* Li2Rh2GeO6 (C2/m): r2SCAN energy of formation -1.54 eV per atom
* eta-AuSn₄ (#68): HSE12s volume 25.4 Å³ per atom [expt.: AuSn4 (Aea2): volume 24.84 Å³/atom (diffraction)]
* SrZr₂F₁₀ (#15): r2SCAN shifted to the HSE06 gap onset of direct absorption at 1 per μm 8.43 eV, theoretical onset above band gap 0.21 eV, onset of direct absorption at 10 per μm 9.08 eV, direct absorption at 589 nm 0.00 per μm, efficiency of an ideal solar cell 0.5 μm thick by direct absorption 0.0 %
* L12 Pt₃Sn (#221), Be-on-Pt substitution, x_Be = 16.7%: PBEsol density of states within about 0.4 eV of the Fermi level 0.472 states/eV per atom
* Pnnm CaBr2(010) on I-42d CuInSe2(101): r2SCAN+rVV10 with HSE06 band edges valence offset (film less substrate) -2.23 eV, conduction offset (film less substrate) 2.91 eV
* RbBa2Bi2O7 (I4/mmm): r2SCAN, from the Fermi surface mean plasma frequency 2.37 eV
* Mg4SeTe3 (Pmn21): HSE06 density 3.654 g/cm³, mean distance to the nearest neighbour 2.666 Å, lattice constant a 8.978 Å, lattice constant b 7.770 Å, lattice constant c 7.284 Å, mean distance from Se to its 4 nearest neighbours 2.595 Å
* TaNiP₂ (#62): r2SCAN interband ε2 (0.5 eV) 47, interband ε2 (0.75 eV) 40, interband ε2 (1 eV) 35, interband ε2 (1.25 eV) 32, interband ε2 (1.5 eV) 27, interband ε2 (2 eV) 18
* CN (#194): HSE06 theoretical least direct gap 3.03 eV
* γ-Y2Si2O7 (P21/c), Cr on Y's site: r2SCAN with HSE06 band edges transition level above valence band (-1/-2) 6.59 eV
* NH₄CoPO₄·H₂O (#31): r2SCAN+U+rVV10 (remark: elastically unstable) density 2.72 g/cm³ [expt.: density 2.66 g/cm³ (orthorhombic)]
* HfBe5 (P6/mmm), electrons: r2SCAN + spin-orbit coupling (remark: The undoped crystal's own electrons and holes change the coefficient by 10 μV/K or more up to 10²¹ per cm³ at 300 K, up to 10²¹ at 600 K and up to 10²¹ at 900 K, and the second set's often at heavier doping and lower temperature too. Those values, of which some even have their sign reversed, hang on the overlap, and on giving electrons and holes the same relaxation time. HSE06 gives these bands no gap) Seebeck coefficient at 300 K (doping 1e+18 per cm³) 10 μV/K, Seebeck coefficient at 300 K (doping 1e+19 per cm³) 10 μV/K, Seebeck coefficient at 300 K (doping 1e+20 per cm³) 10 μV/K, Seebeck coefficient at 300 K (doping 1e+21 per cm³) 9 μV/K
* Al₄Pu₄O₁₁ (#6): r2SCAN energy above hull 59 meV/atom, cohesive energy 6.35 eV/atom, density 9.96 g/cm³, formation energy with spin-orbit coupling -3.236 eV/atom
* Pd6In2Sb (P-62m): r2SCAN shear modulus 32.7 GPa, Young's modulus 90.7 GPa, Poisson ratio 0.39, density 10.7 g/cm³, hydrostatic bulk modulus 124 GPa, universal anisotropy index 1.2
* LaV₃O₉ (#11): r2SCAN mean electron mass 3.10 electron masses
* KSbSeS (#2): r2SCAN+rVV10 distance to the next valence band 0.37 eV
* Zr₆Bi₂P (#189): Ziman's formula (on r2SCAN's electron-phonon coupling, with PBEsol's spin-orbit correction) rise of the phonon-limited resistivity with temperature at 300 K in r2SCAN, with any correction for spin-orbit coupling 0.359 % per K
* Sn3PtS6Se2 (P3m1), -1.2% uniaxial strain along [11-20]: TM theoretical band gap 0.42 eV
* SrCaCdGa (#216): PBEsol elastic Debye temperature 228.9 K
* Ba₃WN₄ (#62): r2SCAN shifted to the HSE06 gap onset of direct absorption at 1 per μm 3.40 eV, theoretical onset above band gap 0.29 eV, onset of direct absorption at 10 per μm 3.69 eV, direct absorption at 589 nm 0.00 per μm, efficiency of an ideal solar cell 0.5 μm thick by direct absorption 1.7 %
* Ca₃Cu₂Zn₂P₄ (#164), calculated at 600 K: r2SCAN lattice thermal conductivity (a) 3.3 W/(m K), lattice thermal conductivity (b) 3.3 W/(m K), lattice thermal conductivity (c) 1.8 W/(m K)
* Ca2AuSn3 (Fmmm): r2SCAN unscreened plasma energy of free electrons 2.57 eV, least unscreened plasma energy over polarisations 1.87 eV, lowest plasmon 11.99 eV, sunlight absorbed by an opaque piece 50 %, daylight through a 10 nm film 20 %, width of hyperbolic range 0.00 eV
* BaSm₂NiO₅ (#71): HSE06 electronic permittivity 4.20, refractive index 2.05, birefringence 0.041, reflectance below the gap 0.118, electronic polarisability 16.0 Å³ per formula unit
* MAX-phase Ta₂GaC: r2SCAN resistivity at 300 K (a) 15 μΩ cm, resistivity at 300 K (c) 53 μΩ cm